When CaMg2As2O8 (space group P-3) is calculated with DD-RSH-CAM, the calculated lowest direct bandgap is 8.496 eV.

We ran DFT (PBEsol) on orthorhombic BaSi2 (biaxially strained by +1.2% in the (100) plane) and found that its calculated lowest direct bandgap is 0.738 eV. In the lab, BaSi2 (Pnma) shows a smallest direct gap of 1.39 eV (film, 500 nm, 295 K, direct absorption edge from photocurrent spectrum).

When C4H5NO4S (space group P-1, No. 2) is calculated with optB88-vdW, the calculated lowest direct bandgap is 3.780 eV.

We ran DSH on Sc2VAsO8 (space group I-4) and found that its calculated lowest direct bandgap is 5.454 eV.